optB88-vdW run on MgPb₂SnTe₄ (No. 10) (remark: doubtful: it includes the strain energy of another functional's geometry) finished: energy of formation = -0.52 eV/atom
r2SCAN + spin-orbit coupling run on AlF₆InZn (No. 74), mobile electrons finished: Seebeck coefficient at 600 K (doping 1e+18 per cm³) = -706 μV/K, Seebeck coefficient at 600 K (doping 1e+19 per cm³) = -508 μV/K, Seebeck coefficient at 600 K (doping 1e+20 per cm³) = -312 μV/K, Seebeck coefficient at 600 K (doping 1e+21 per cm³) = -133 μV/K
r2SCAN+rVV10 run on r-BN (No. 160), under uniaxial strain of -3% in the [112̄0] direction finished: energy relative to the unstrained cell = 23.30 meV/atom, uniaxial stress, positive in tension = -28.65 GPa
DFT (LDA) run on CrSb₂ (No. 58) finished: volume = 21.2 Å³/atom; vs experiment: volume 22.59 Å³/atom (diffraction)